Computed values

Within r²SCAN + spin-orbit coupling, Cd<sub>3</sub>HgTe<sub>4</sub> (#115) (remark: The undoped crystal's own electrons and holes change the coefficient by 10 μV/K or more up to 10¹⁸ per cm³ at 600 K and up to 10¹⁹ at 900 K, and the second set's often at heavier doping and lower temperature too. Those values, of which some even have their sign reversed, hang on the gap, and on giving electrons and holes the same relaxation time. r2SCAN usually makes a gap too narrow. HSE06 gives these bands a gap of 0.84 eV) is found to have a Seebeck coefficient S of the undoped material at 300 K of -634 μV/K, a Seebeck coefficient S of the undoped material at 600 K of -311 μV/K and a Seebeck coefficient S of the undoped material at 900 K of -207 μV/K.
Within r2SCAN meta-GGA, Fe3PtAs8 (P2/m) is found to have a volume magnetization μ<sub>0M</sub> of 0.008 T and a Fermi-level spin polarization of -29 %.
W2B on β-Ga2O3(001) was studied in r2SCAN meta-GGA, where its interface energy per unit area equals 2.55 J m-2.
ZrGe2Si3N8 (Cc) was studied in DFT (PBEsol) (remark: doubtful), where its m<sub>h</sub>* (harmonic average over directions) equals 1.653 mₑ.
Ag2ZnSiSe4 (I-4) was studied in r2SCAN meta-GGA, where its V<sub>zz</sub>(Zn) equals -0.44 ×10²¹ V/m², its EFG asymmetry (Zn) equals 0.00, its magnitude of the Zn quadrupole coupling constant equals 1.31 MHz, its highest Zn NQR frequency equals 0.392 MHz, its V<sub>zz</sub>(Si) equals 0.053 ×10²¹ V/m² and its EFG asymmetry (Si) equals 0.00.
Within r2SCAN meta-GGA, the Al<sub>2</sub>Ta<sub>2</sub>Zr<sub>2</sub>HfSi (210) surface (#63) is found to have a surface energy per unit area of 2.39 J m-2.
Within r2SCAN meta-GGA, MnZrHf<sub>2</sub> (#63) is found to have a ΔE<sub>f</sub> of 0.01 eV atom⁻¹.
Within r²SCAN+rVV10, ThCe<sub>2</sub>Ca<sub>3</sub>As<sub>6</sub> (#12) is found to have a valence-band hole effective mass at an angle of 4° to a of 1.2 mₑ, a hole eff. mass (b direction) of 1.2 mₑ and an effective hole mass along a direction tilted 4° from the normal to the a–b plane of 1.3 mₑ.
Y<sub>2</sub>GeO<sub>7</sub>C (#2) was studied in r2SCAN meta-GGA, where its average Bader charge of Y equals 2.32 e, its average Bader charge of Ge equals 2.45 e, its average Bader charge of C equals 2.39 e and its average Bader charge of O equals -1.35 e.
TiGaCr<sub>3</sub>Se<sub>8</sub> (#160) (UUD spin structure) was studied in HSE06 hybrid DFT, where its calculated E<sub>gap</sub> equals 0.87 eV.
Within SevenNet-l3i5 (machine-learned potential), Y2Ir2O7 (Fd-3m) is found to have a V/N of 12.3 A^3/atom.
Al<sub>4</sub>AuCuSr<sub>2</sub> (#38) was studied in r2SCAN meta-GGA, where its V/N equals 22.4 A^3/atom.
α-Ga2O3 (R-3c) was studied in r2SCAN meta-GGA (remark: without LO-TO splitting), where its highest optical phonon frequency at Γ equals 700 cm^-1. Experiment gives Ga2O3 (corundum, R-3c) a highest zone-centre phonon of 686.7 cm⁻¹ (film, Raman scattering).
Ba<sub>2</sub>TeBr<sub>2</sub>F (#72) was studied in r²SCAN+rVV10, where its total spin magnetic moment with spin-orbit coupling equals 0.16 μB per formula unit.
Within r²SCAN+U+rVV10, V<sub>2</sub>Cs<sub>5</sub>Cl<sub>12</sub> (#2) is found to have a V 3d contribution to N(E<sub>F</sub>) in states per eV per V atom of 2.12 and a Cl 3p contribution to N(E<sub>F</sub>) in states per eV per Cl atom of 0.16.
Within r2SCAN meta-GGA, AlBe<sub>3</sub>Ni<sub>8</sub>Si<sub>4</sub> (#146) is found to have a rigidity modulus of 108 GPa and a Young's modulus E of 273 GPa.
Mn<sub>2</sub>MgI<sub>6</sub> (#12) was studied in r²SCAN+U+rVV10, where its DOS effective mass m*<sub>DOS</sub> (holes) equals 2.9 mₑ, its valence band effective density of states N<sub>v</sub> at 300 K equals 1.2e+20 cm^-3 and its E(VB) − E(VB−1) in the spin channel of the valence-band maximum equals 0.04 eV.
Within r2SCAN meta-GGA, Sn<sub>4</sub>CuV (#124) is found to have a product of resistivity and electron mean free path along the least favourable axis of 23.8 ×10⁻¹⁶ Ω m².
Within r²SCAN+rVV10, AlSbSe4 (C2/m) (at 600 K) is found to have a cutoff frequency for 50% of the phonon heat transport in 100 nm grains of 59 cm^-1 and a cutoff frequency for 90% of the phonon heat transport in 100 nm grains of 107 cm^-1.
Within r2SCAN meta-GGA, BiGa2Al(BO3)4 (C2) is found to have an effective LO phonon energy ħω_LO of 64 meV.
InCoAgF<sub>6</sub> (#163) (at T = 300 K) was studied in r²SCAN+U, where its upper cut-off frequency enclosing 50% of the integrated spectral thermal conductivity κ(ω) equals 40 cm^-1 and its upper cut-off frequency enclosing 90% of the integrated spectral thermal conductivity κ(ω) equals 172 cm^-1.
Within r2SCAN meta-GGA, InPd<sub>2</sub>Sc<sub>2</sub> (#127) is found to have a Re ε<sub>r</sub> at 633 nm wavelength of -3.6 and an ε″(633 nm) of 15.
Within r2SCAN meta-GGA, Ga<sub>3</sub>Ca<sub>2</sub>Ge (#25) is found to have a mean atoms-in-molecules (AIM) basin volume for Ca of 15.1 Å³, a mean atoms-in-molecules (AIM) basin volume for Ga of 25.4 Å³ and a mean atoms-in-molecules (AIM) basin volume for Ge of 29.4 Å³.
A N substitutional on O in TlLi<sub>5</sub>O<sub>4</sub> (#137) (Wyckoff site 8g, x = 0.25, y = 0.64, z = 0.02, growth conditions minimizing the defect's E<sub>form</sub>) was studied in r²SCAN with HSE06 band edges, where its E<sub>f</sub>(q = +3, E<sub>F</sub> = E<sub>VBM</sub>) equals 1.29 eV, its E<sub>f</sub>(q = +1, E<sub>F</sub> = E<sub>VBM</sub>) equals 3.22 eV, its E<sub>f</sub>(q = 0, E<sub>F</sub> = E<sub>VBM</sub>) equals 4.76 eV and its E<sub>f</sub>(q = -1, E<sub>F</sub> = E<sub>VBM</sub>) equals 6.97 eV.